Calculated properties

crystal & space group & system & method & remark & result & expt. \\
\hline
Pd7GaTe2 & I4/mmm & - & DFT-r2SCAN & - & NN Pd–Te separation 2.69 Å; NN Pd–Ga separation 2.72 Å; minimum Pd–Pd interatomic distance 2.72 Å & - \\
orthorhombic CaNi(AsO$_4$)(OH) & P2$_1$2$_1$2$_1$, no. 19 & - & r2SCAN+U & - & u$_{rms}$(Ca) along a at 298 K 0.093 Å; u$_{rms}$(Ca) along b at 298 K 0.092 Å; r.m.s. amplitude of thermal vibration of Ca along the c-axis at T = 298 K 0.075 Å; u$_{rms}$(Ni) along a at 298 K 0.067 Å; u$_{rms}$(Ni) along b at 298 K 0.077 Å; r.m.s. amplitude of thermal vibration of Ni along the c-axis at T = 298 K 0.074 Å & - \\
rhombohedral Mn$_4$Co$_8$Ga$_3$Ge & R$\bar{3}$m, no. 166 & - & r2SCAN+DMFT at 600 K with a fixed double counting & - & magnetic-ion PDOS normalized to the total DOS at the poorer DMFT gap edge (0 when the gap is absent or determined by a wide band) 0.00 %; DMFT average long-lived local moment per Mn atom 3.30 μB & - \\
triclinic C$_{10}$H$_8$N$_2$O$_7$P$_2$Sn$_3$ & P$\bar{1}$, no. 2 & - & r2SCAN + spin-orbit coupling & - & valence-band spin splitting Δ$_v$ 0.00 meV; coefficient α of the SOC-induced valence-band spin splitting 0.00 eV Å; spin splitting Δ$_{CB}$ 0.00 meV; k-linear conduction-band spin-splitting coefficient 0.00 eV Å & - \\
monoclinic TiGe$_2$O$_6$ & C2/c, no. 15 & - & DFT-r2SCAN & - & position of the strongest infrared absorption band 671 1/cm; I$_{IR}$ of the strongest band 1770 km/mol; total IR intensity 9156 km/mol; maximum polar-mode LO frequency ω$_{LO}$ 995 1/cm & - \\
PtSe4 & P21/c & - & HSE06 + spin-orbit coupling & - & S (undoped, highest-σ direction, 300 K) -9 uV/K; S (undoped, highest-σ direction, 600 K) -13 uV/K; S (undoped, highest-σ direction, 900 K) -8 uV/K; intrinsic S at T = 300 K along the principal axis with the second-largest σ 1 uV/K; intrinsic S at T = 600 K along the principal axis with the second-largest σ 6 uV/K; intrinsic S at T = 900 K along the principal axis with the second-largest σ 22 uV/K & - \\
cubic Sc$_{12}$Co$_6$In & Im$\bar{3}$, no. 204 & - & DFT-r2SCAN & - & Sc local moment -0.13 μB; Co local moment 0.80 μB & - \\
RuPd4Pt5 & P4/mmm & - & DFT-r2SCAN & - & E$_{form}$ -0.03 eV per atom & - \\
orthorhombic YNbO$_2$(TeO$_3$)$_2$ & Cmce, no. 64 & - & DFT-r2SCAN & has imaginary modes & optical permittivity ε$_{opt}$ 4.59; index of refraction (n) 2.14; linear birefringence 0.202; sub-bandgap reflectance 0.132; electronic polarizability 21.8 Å³ per formula unit; maximum polar-mode LO frequency ω$_{LO}$ 826 1/cm & - \\
rhombohedral YOF & R-3m & C on O's site & r2SCAN with HSE06 band edges & further charges may be stable & number of unpaired electrons (q = +4) 0.00; number of unpaired electrons (q = +2) 2; number of unpaired electrons (q = +1) 1; number of unpaired electrons (q = 0) 2; number of unpaired electrons (q = -1) 1; number of unpaired electrons (q = -2) 0.00 & - \\
tetragonal TiHg$_2$Cd & P4/mmm, no. 123 & - & DFT-r2SCAN & - & absorption cross section per unit volume of a small sphere in water from 400 to 700 nm 12 μm²/μm³; absorption cross section per unit volume of a small sphere in water from 700 to 1350 nm 7.4 μm²/μm³ & - \\
Co2ZnAl & P4/mmm & - & DFT-r2SCAN & - & n(Co 3d) per atom summed over filled states 8.1; E$_F$-referenced center of mass of the occupied Co 3d partial DOS -1.72 eV; n(Zn 3d) per atom summed over filled states 9.9; E$_F$-referenced center of mass of the occupied Zn 3d partial DOS -7.24 eV; n(Al 3p) per atom summed over filled states 2.6; E$_F$-referenced center of mass of the occupied Al 3p partial DOS -4.04 eV & - \\
Ti5NbFe4 & P4/mmm & - & DFT-r2SCAN & - & absorption cross section per unit volume of a small sphere in water from 400 to 700 nm 7.7 μm²/μm³; absorption cross section per unit volume of a small sphere in water from 700 to 1350 nm 3.3 μm²/μm³ & - \\
rhombohedral ordered Cd$_{0.625}$Hg$_{0.375}$S$_{0.5}$Se$_{0.5}$ & R3m, no. 160 & $\mathrm{P_{Se}}$ defect (site 2 of 4), 1 in 12 & DFT-HSE06 & - & calculated widest DOS gap near the Fermi level E$_F$ 0.492 eV; calculated gap between the highest occupied and lowest unoccupied levels 0.000 eV & - \\
SrGa2 & I41/amd & - & r2SCAN+D3(BJ) & - & N(E) within ~0.2 eV of E$_F$ 0.547 states/eV per atom & - \\
tetragonal TiCo$_5$Ga$_2$ & I4/mmm, no. 139 & - & DFT-r2SCAN & - & mean atomic volume 12.0 Å^3/atom & - \\
type-I clathrate Ba$_4$Cu$_3$Ge$_{20}$ & - & - & PBE+D3 & - & lattice constant a 10.667 Å & a = 10.676 Å (diffraction) \\
HfNiAgAl & F-43m & - & DFT-HSE06 & - & E$_{form}$ -0.15 eV per atom & - \\
trigonal Ca$_4$Bi$_2$O$_9$ & P$\bar{3}$c1, no. 165 & - & DFT-r2SCAN & - & density of states effective mass for electrons 0.51 m₀; N$_C$ (300 K) 9.2e+18 per cm³; energy distance from the lowest conduction band to the next 0.41 eV; m$_h$ 3.9 m₀; m$_h$* (DOS) 7.4 m₀; N$_V$ (300 K) 5e+20 per cm³ & - \\
tetragonal Cu$_4$GeP$_8$ & I4$_1$/a, no. 88 & - & DFT-r2SCAN & - & effective mass of conduction electrons within the a–b plane 0.43 m₀; electron effective mass along c 0.30 m₀ & - \\
orthorhombic V$_6$CrNi & Cmmm, no. 65 & - & DFT-r2SCAN & - & E$_{form}$ -0.04 eV per atom & - \\
hexagonal HfCoSn & P$\bar{6}$2m, no. 189 & - & PBEsol+DMFT at 600 K with a fixed double counting, paramagnetic & - & paramagnetic DMFT band gap 0.0 eV; mass renormalisation factor within DMFT 1.33; DMFT-calculated electronic heat capacity coefficient per f.u. 3.0 mJ/(mol K²); maximum DMFT instantaneous local moment √⟨m_z²⟩ 1.44 μB; largest PM-state long-lived site magnetic moment along one axis calculated with DMFT 0.20 μB & - \\
triclinic C$_{12}$H$_{14}$O$_2$ & P$\bar{1}$, no. 2 & - & DFT-HSE06 & - & calculated smallest direct band-gap energy E$_g$,dir 5.70 eV; calculated band gap with SOC 5.68 eV & - \\
orthorhombic scandium tungstate & - & - & DFT-r2SCAN & - & magnetization M 0.00 μB/atom & - \\
BeB2C2 & Pnnm & - & DFT-HSE06 & - & crystallographic density D$_x$ 2.441 g/cc; avg. NN distance r$_{NN}$ 1.649 Å; lattice constant a 4.608 Å; b-axis lattice constant 6.029 Å; lattice constant c 2.677 Å; mean distance d$_{avg}$ of the 12 nearest atoms from the Be site 2.156 Å & - \\
orthorhombic Ba$_5$(BO$_3$)$_3$F & Pnma, no. 62 & - & AM05 & - & lattice constant a 7.660 Å; b-axis lattice constant 14.823 Å; lattice constant c 10.257 Å & a = 7.608, b = 14.83, c = 10.287 Å (orthorhombic, Sr5(BO3)3F type, Pnma setting, X-ray diffraction, on the paper's own axes) \\
monoclinic Sr$_2$(O$_2$)F$_2$ & C2/m, no. 12 & electrons as charge carriers & HSE06 + spin-orbit coupling & - & Seebeck coefficient α for a doping density of 1e+18/cm³ at 300 K -596 uV/K; Seebeck coefficient α for a doping density of 1e+19/cm³ at 300 K -399 uV/K; Seebeck coefficient α for a doping density of 1e+20/cm³ at 300 K -212 uV/K; Seebeck coefficient α for a doping density of 1e+21/cm³ at 300 K -80 uV/K & - \\
rhombohedral Na$_3$VO$_3$S & R3c, no. 161 & hole carriers & HSE06 + spin-orbit coupling & The holes are so heavy that they may hop rather than move in bands, which the calculation assumes & maximum power factor divided by relaxation time at 300 K 16 ×10¹⁰ W/(m K² s); maximum power factor divided by relaxation time at 600 K 15 ×10¹⁰ W/(m K² s); maximum power factor divided by relaxation time at 900 K 13 ×10¹⁰ W/(m K² s) & - \\
C2N2 & Pbca & -2% biaxial strain in the (001) plane & GW (G₀W₀@r2SCAN) & - & calculated direct gap E$_g$,dir 8.961 eV & - \\
TbMg$_2$ Laves phase & - & - & DFT-r2SCAN & - & electronic DOS at the Fermi energy 0.97 per eV per atom & - \\
triclinic BiZn$_2$VO$_6$ & P$\bar{1}$, no. 2 & $\mathrm{Va_{Bi}}$ defect & r2SCAN with HSE06 band edges & - & number of unpaired electrons (q = +1) 2; number of unpaired electrons (q = 0) 1; number of unpaired electrons (q = -2) 1; number of unpaired electrons (q = -3) 0.00 & - \\
tetragonal Y$_2$Au$_2$In & P4/mbm, no. 127 & - & DFT-r2SCAN & - & (1/ρ)(dρ/dT) at 300 K 0.34 % per K; specific electrical resistance at 77 K 9.3 μΩ cm; 300 K resistivity of a 8 nm line along the most conductive of the three axes 30 μΩ cm; current-weighted MFP at 300 K 4.3 nm; Drude scattering time τ at 300 K 7.0 fs; Wiedemann–Franz electronic thermal conductivity at 300 K 17 W/(m K) & - \\